Calculated properties

According to r²SCAN, the Ba-Sn compound BaSn$_{5}$ [P6/mmm] has an absorptive part of the interband relative permittivity at 3 eV of 13 and an absorptive part of the interband relative permittivity at 5 eV of 4.9.
At the r2SCAN+rVV10 with HSE06 band edges level, Sn(100) on YF3(111) (β-YF3 structure) shows an n-type Schottky barrier height of 4.25 eV.
According to PET-OMat-S (machine-learned potential), the Ti-Ag-Al compound Ti$_{2}$AgAl$_{3}$ [P3m1] (remark: without LO-TO splitting) has a highest Γ-point phonon frequency of 296 cm⁻¹.
According to r²SCAN, the Ta-Ru-Al compound Ta$_{3}$Ru$_{4}$Al [P4/mmm] has a DOS at E$_{F}$ with SOC of 0.38 per eV per atom and an E$_{coh}$ (SOC) of 6.87 eV atom⁻¹.
According to GW (G0W0@r2SCAN), the magnesium aluminum oxide MgAl$_{10}$O$_{16}$ [R3m] has a Z factor at the valence band edge of 0.81 and a quasiparticle renormalization factor Z at the CBM of 0.86.
At the r2SCAN+rVV10 level, the rubidium silver aluminum chloride RbAgAl$_{2}$Cl$_{8}$ [P$\bar{3}$] shows a V$_{zz}$(Rb) of 0.37 ×10²¹ V/m², a rubidium electric field gradient (EFG) asymmetry parameter of 0.00, a Rb quadrupolar coupling magnitude of 1.20 MHz, a highest ν$_{NQR}$(Rb) of 0.600 MHz, a V$_{zz}$(Ag) of -1.13 ×10²¹ V/m² and a silver electric field gradient (EFG) asymmetry parameter of 0.00.
According to GGA-PBEsol, a substitutional Zn impurity at the Cu site in lanthanum copper tin sulfide La$_{3}$CuSnS$_{7}$ [P6$_{3}$] (1 of 4 replaced) has a ΔE$_{sub}$ of 0.60 eV.
At the DD-RSH-CAM level, a vacancy on the As sublattice in indium aluminum arsenide InAl$_{3}$As$_{4}$ [P$\bar{4}$3m] shows a charge-state transition level (3+/+) referenced to the VBM of 0.34 eV, a charge-state transition level (3+/+) under the CBM of 1.95 eV, a charge-state transition level (+/0) referenced to the VBM of 1.39 eV, a charge-state transition level (+/0) under the CBM of 0.90 eV, a charge-state transition level (0/−) referenced to the VBM of 1.44 eV and a charge-state transition level (0/−) under the CBM of 0.85 eV.
According to r²SCAN, the lithium cadmium iodide Li$_{2}$CdI$_{4}$ [P$\bar{4}$2m] ((001) in-plane biaxial strain of +1.2%) has an out-of-plane strain ε$_{⊥}$ for the (001) orientation of -1.593 %.
At the r2SCAN+rVV10 level, the yttrium indium bromide YIn$_{4}$Br$_{7}$ [C2/m] shows an electron effective mass parallel to the layers of 0.80 m₀, a m*$_{DOS}$ (electrons) of 0.85 m₀, a conduction band effective density of states N$_{c}$ at 300 K of 2e+19 per cm³, an energy separation to the next conduction band of 0.07 eV, a hole effective mass of 1.2 m₀ and an in-plane m$_{h}$* of 1.1 m₀.
At the PET-OMat-S (machine-learned potential) level, Sn2GeSi7 [Imm2] shows a minimum optical phonon frequency ω$_{min}$ at the Γ point (imaginary modes negative) of 55.21 cm⁻¹, a mean κ$_{lat}$ (T = 300 K) of 26.72 W m-1 K-1 and a directionally averaged lattice thermal conductivity at 300 K without isotope scattering of 28.86 W m-1 K-1.
At the r2SCAN+rVV10 level, amorphous Ge28In18Se54 (remark: a learned potential made the glass; this method failed its lab check; its conductivities tend to be low) shows an Allen-Feldman thermal conductivity at 100 K of 0.179 W m-1 K-1, an Allen-Feldman thermal conductivity at 150 K of 0.194 W m-1 K-1, an Allen-Feldman thermal conductivity at 200 K of 0.200 W m-1 K-1, an Allen-Feldman thermal conductivity at 250 K of 0.202 W m-1 K-1, an Allen-Feldman thermal conductivity at 400 K of 0.206 W m-1 K-1 and an Allen-Feldman thermal conductivity at 500 K of 0.207 W m-1 K-1.
According to r2SCAN+D3(BJ), a substitutional Au impurity at the Mo site in magnesium molybdenum nitride MgMoN$_{2}$ [P6$_{3}$/mmc] (1 of 8 replaced) has a ΔE$_{sub}$ of 9.50 eV.
At the r²SCAN level, the scandium gallium nitride ScGa$_{3}$N$_{4}$ [Cm] (remark: signs depend on the cell's orientation) shows an e$_{31}$ of -0.53 C/m², an e$_{32}$ of 0.23 C/m², an e$_{33}$ of 0.15 C/m² and an e$_{35}$ of -0.12 C/m².
At the DFT-LDA level, pyrite-type PbO2 [Pa-3] (+3% uniaxial strain along [111]) shows an atomic volume of 12.8 Å^3/atom. Measurements on unstrained PbO2 (P42/mnm) find a volume of 13.88 Å³/atom (diffraction).
According to r²SCAN, the Nb-Ni-Zn compound NbNiZn [P$\bar{6}$2m] has an unscreened free-carrier plasma energy ħω_p of 3.83 eV, a minimum principal-axis bare plasma energy ħω_p,min of 1.57 eV, a lowest plasmon frequency of 16.05 eV, a solar absorptivity of the opaque material of 40 %, a visible light transmittance of a 10 nm film of 17 % and a spectral width of the hyperbolic regime of 0.00 eV.
At the r²SCAN level, RuSbAs [Pmn2$_{1}$] shows a largest linear electro-optic coefficient of 2.16 pm/V, a maximum n³r of 235 pm/V and a maximum electro-optic figure of merit n³r/ε (ε along the field) of 6.93 pm/V.
At the r2SCAN+rVV10 level, Ce(H$_{2}$PO$_{2}$)$_{3}$·H$_{2}$O [P$\bar{1}$] shows a G of 10.5 GPa, a modulus of elasticity in tension of 27.8 GPa, a Poisson's ratio ν of 0.33, a D$_{calc}$ of 2.74 g/cm³, an inverse volume compressibility of 25.8 GPa and a universal anisotropy index A^U of 3.3.
At the r²SCAN level, gallium tantalate [F$\bar{4}$3m] (at the lattice parameters of GaVO$_{4}$) shows a minimum optical phonon frequency ω$_{min}$ at the Γ point (imaginary modes negative) of -217.5 cm⁻¹, a ⟨ε$_{∞}$⟩ of 2.243, an orientationally averaged refractive index in the long-wavelength limit of 1.498 and a n$_{e}$ − n$_{o}$ of 0.000.
At the HSE level, potassium trifluoroargentate(II) [Pnma] shows a calculated band gap of 0.00 eV.
At the r²SCAN level, the Ir-Zr-Al compound Ir$_{2}$ZrAl [I4/mmm] shows a 400–700 nm absorption cross section per volume of a sphere in water in the small-particle limit of 12 μm²/μm³ and a 700–1350 nm absorption cross section per volume of a sphere in water in the small-particle limit of 2.2 μm²/μm³.
At the HSE level, the yttrium indium hafnium oxide YInHf$_{2}$O$_{7}$ [Imma] shows an electron effective mass of 0.34 m₀.
According to r2SCAN+rVV10, Cs$_{3}$Pa$_{2}$Se$_{5}$F$_{2}$ [I4/mmm] has a Pa-site μ$_{spin}$ magnitude (incl. SOC) of 0.36 μ_B.
According to r2SCAN with spin–orbit coupling, the Cr-Al compound CrAl$_{10}$ [Fd$\bar{3}$m] has a μ₀M_spin of 0.08 T.